When hexagonal Hf₂RuGa₃ (P6₃/mmc) is calculated with r2SCAN meta-GGA, the mean atoms-in-molecules (AIM) charge on Hf is 1.27 e, the mean atoms-in-molecules (AIM) charge on Ru is -1.41 e and the mean atoms-in-molecules (AIM) charge on Ga is -0.38 e.

We ran r2SCAN+rVV10 on monoclinic Cu₂PF (C2/m) and found that its ρ_calc is 5.67 g cm⁻³, its formation energy with respect to competing phases is 106 meV/atom, its energy of cohesion is 3.99 eV/atom and its electronic DOS g(E_F) is 0.26 per eV per atom.

We ran r2SCAN+rVV10 with HSE06 band edges on a Nb₂O₅ (100) (C2/c)/Sr₃SiO₅ (110) (P4/ncc) heterostructure and found that its valence band discontinuity ΔE_v (positive if higher in the film) is -1.47 eV and its conduction band discontinuity ΔE_c (positive if higher in the film) is -2.98 eV.

We ran r2SCAN meta-GGA on cubic CaYZn₂ (Fm-3m) and found that its Ca 3d partial density of states at the Fermi level per eV per Ca atom is 0.44, its Y 4d partial density of states at the Fermi level per eV per Y atom is 1.00 and its Zn 3d partial density of states at the Fermi level per eV per Zn atom is 0.009.

We ran BEEF-vdW on monoclinic MnCoNi₂Te₈ (C2/m) (remark: not the ground state) and found that its cell volume per atom is 25 Å³ per atom.

When GdCI (C2/m) is calculated with r2SCAN+rVV10, the mean atoms-in-molecules (AIM) basin volume for Gd is 17.1 Å³, the mean atoms-in-molecules (AIM) basin volume for C is 14.4 Å³ and the mean atoms-in-molecules (AIM) basin volume for I is 43.9 Å³.

Measurements on ZnGa2O4 (Fd-3m) find a highest zone-centre phonon of 714 cm⁻¹ (Raman). We ran r2SCAN meta-GGA on ZnGa₂O₄ spinel (remark: without LO-TO splitting) and found that its ω_max(Γ) is 709 cm^-1.

We ran r2SCAN meta-GGA on tetragonal Y₂FePtC (P4/mmm) and found that its unscreened intraband plasma energy is 3.60 eV, its lowest bare plasma energy over all polarisations is 2.98 eV, its lowest-energy plasmon is 7.43 eV, its solar absorptance at zero transmittance is 49 %, its T_lum (film thickness 10 nm) is 27 % and its spectral width of the hyperbolic regime is 0.00 eV.

We ran r2SCAN meta-GGA on tetragonal ScFeNi₂C (P4/mmm) and found that its max. atomic-sphere spin moment m_s is 1.87 μB.

When Li3VO4 (Pmn21) is calculated with r2SCAN meta-GGA, the shear modulus G is 36.3 GPa, the Young's modulus E is 92.7 GPa, the Poisson's ratio ν is 0.28, the ρ_calc is 2.69 g cm⁻³, the inverse volume compressibility is 69.2 GPa and the elastic anisotropy index Aᵁ is 0.05.

We ran r2SCAN meta-GGA on orthorhombic TiNb₂Si₆ (C222) and found that its n(Ti 3d) per atom summed over filled states is 3.1, its DOS-weighted average of E − E_F over occupied Ti 3d states is -2.02 eV, its n(Nb 4d) per atom summed over filled states is 4.6, its DOS-weighted average of E − E_F over occupied Nb 4d states is -2.81 eV, its n(Si 3p) per atom summed over filled states is 2.7 and its DOS-weighted average of E − E_F over occupied Si 3p states is -4.09 eV.

We ran rev-vdW-DF2 on Cs4Ba3Bi(CO3)4SeF3 (P-6m2) and found that its E_form is -2.2 eV/atom.

When orthorhombic AtBr₂F (Cmc2₁) is calculated with HSE06+D3 (remark: doubtful: it relaxed to a cell whose proportions differ from the given one's by over 8%), the electron effective mass m* is 1.14 m0.

We ran r2SCAN+U on K3CuO2 (Pnnm) and found that its calculated band-gap energy is 2.3 eV.

We ran r2SCAN with HSE06 band edges on the point defect Te_{S} in monoclinic ordered AgAlTe₀.₅S₁.₅ (C2) (multiplicity 4, Wyckoff letter c, fractional position 0.25, 0.29, 0.7) and found that its ZPL of the conduction-band-to-defect transition (initial charge state +1) is 2.09 eV, its structural relaxation energy after a defect of charge +1 captures an electron is 0.16 eV, its mean phonon energy of the q → q − 1 electron-capture transition with q = +1 is 35 meV, its lower limit of the Huang-Rhys parameter for electron capture at q = +1 is 4.6, its classical nonradiative multiphonon (NMP) barrier for electron capture in charge state +1 is 5.64 eV and its peak emission energy E_em for electron capture at charge +1 (if radiative) is 1.92 eV.

When tetragonal ZrVGe(001) surface (I4/mmm) (d_slab = 21.6 Å) is calculated with vdW-DF-C09, the work function φ is 2.7 eV.

When the random-alloy phase of Ba₀.₇₅Sr₀.₂₅NbO₃ (Pm-3m) is calculated with r2SCAN meta-GGA, the E_form is -3.1 eV/atom.

When tetragonal FeCo₃Al₂ (P4/mmm) is calculated with r2SCAN meta-GGA, the ρ_calc is 6.95 g cm⁻³, the formation energy with respect to competing phases is 22 meV/atom, the energy of cohesion is 4.76 eV/atom and the electronic DOS g(E_F) is 0.22 per eV per atom.

When TaNi12In3 (P4/mmm) is calculated with r2SCAN meta-GGA, the net spin magnetic moment including spin–orbit interaction is 1.45 μB per formula unit.

When orthorhombic Mn₆Co₅Ga (Pmmm) is calculated with r2SCAN meta-GGA, the cell volume per atom is 12 Å³ per atom.

When a sheet of Co2AsTe2 is calculated with rVV10, the near-Fermi-level density of states (DOS, window half-width ≈ 0.2 eV) is 0.613 states/eV per atom.

We ran r2SCAN+rVV10 on triclinic CsPb₂InBr₈ (P-1) and found that its n(Cs 5p) per atom summed over filled states is 6.0, its centre of gravity of the occupied Cs 5p states with respect to the top of the valence band is -6.70 eV, its n(Pb 6s) per atom summed over filled states is 2.0, its centre of gravity of the occupied Pb 6s states with respect to the top of the valence band is -6.35 eV, its n(Pb 6p) per atom summed over filled states is 1.4 and its n(In 5s) per atom summed over filled states is 0.9.

We ran r2SCAN meta-GGA on hexagonal ScRe₂ (P6₃/mmc) and found that its Re(ε) at 633 nm is -3.5 and its imaginary permittivity ε″ at 633 nm is 33.

In the lab, MnTiO3 (R-3) shows a refractive index of 2.21 (pyrophanite, single crystal, at 589 nm, along c, relative to air) and a size of the birefringence of 0.27 (pyrophanite, at 589 nm). We ran HSE06 hybrid DFT on pyrophanite (MnTiO₃) (R-3) and found that its high-frequency dielectric constant is 5.04, its refractive index is 2.25, its birefringence is 0.173, its below-bandgap Fresnel reflectance is 0.147 and its electronic contribution to the polarizability is 7.48 Å³ per formula unit.

When orthorhombic PdGaSn (Pnma) is calculated with r2SCAN meta-GGA, the Re(ε) at 633 nm is -8.1 and the imaginary permittivity ε″ at 633 nm is 27.

We ran DFT (PBEsol) on ZrNi5 (Cmmm) and found that its lowest Γ-point phonon frequency excluding acoustic modes (imaginary reported as negative) is 137.9 cm^-1.

We ran DFT (PBEsol) on monoclinic InGaAlVAs₄ (Pm) ([100] axis strained uniaxially by +2.4%) and found that its lowest Γ-point phonon frequency excluding acoustic modes (imaginary reported as negative) is 39.16 cm^-1.

We ran r2SCAN meta-GGA on monoclinic ScGa₂AlO₆ (C2/c) and found that its high-frequency dielectric constant is 3.65, its lattice contribution to the static dielectric constant is 7.90, its refractive index is 1.91, its birefringence is 0.050, its below-bandgap Fresnel reflectance is 0.098 and its electronic contribution to the polarizability is 12.0 Å³ per formula unit.

We ran r2SCAN+U on orthorhombic CaCrB₃O₇ (Cmme) (T = 600 K) and found that its frequency below which phonons contribute 50% of κ_L in 100 nm grains is 191 cm^-1 and its frequency below which phonons contribute 90% of κ_L in 100 nm grains is 682 cm^-1.

When orthorhombic SrGeOSe₂ (P2₁2₁2₁) is calculated with r2SCAN meta-GGA, the K/G is 1.36, the longitudinal wave speed c_L is 3.33 km/s, the transverse elastic wave velocity v_t is 2.03 km/s, the Debye-averaged speed of sound is 2.24 km/s, the Debye temp. is 228 K and the minimum lattice thermal conductivity κ_min is 0.48 W/mK.

We ran HSE06 hybrid DFT on trigonal HfV₃Ga₂C₂ (P3m1) and found that its E_form is -0.6 eV/atom.

We ran r2SCAN meta-GGA on tetragonal ScAg₃Zn₄ (P4/mmm) and found that its spectral width of the hyperbolic regime is 0.00 eV and its mean ε2 over 800–2500 nm (interband only, no Drude term) is 40.